rock-salt ThC (Fm-3m): calculated and measured properties

Bulk modulus. Experiment gives 109 GPa, 125 GPa and 147 GPa (for a composition of about ThC₀.₉₅, at 300 K, by x-ray diffraction under pressure, on a powder). Calculations give 139 GPa with r2SCAN, 137.8 GPa with MACE-MPA-0 (machine-learned potential), 141 GPa with r²SCAN+rVV10, 133.1 GPa with rVV10 and 140 GPa with PBEsol.

Heat capacity at 300 K. Experiment gives 44 J/(mol K) (heat capacity, rock-salt, 298 K) and 45.1 J/(mol K) (heat capacity, NaCl type). Calculations give 46.6 J/(K mol ThC) with r²SCAN, quasi-harmonic to first order, at constant pressure, with the electrons' part, if any and 46.4 J/(K mol ThC) with PBEsol, quasi-harmonic to first order, at constant pressure, with the electrons' part, if any.

Band gap. Experiment gives 0 eV (a metal, no gap). Calculations give 0.00 eV with PBE, 0.00 eV with HSE06, 0.00 eV with r2SCAN, 0.00 eV with MS2, 0.00 eV with vdW-DF3-opt2, 0.00 eV with r²SCAN+SOC, 0.00 eV with PBEsol, 0.00 eV with rev-vdW-DF2, 0.00 eV with PBEsol+SOC, 0.00 eV with r²SCAN+rVV10, 0.00 eV with rMS-RPBEl, 0.00 eV with LDA (VWN) and 0.00 eV with rVV10.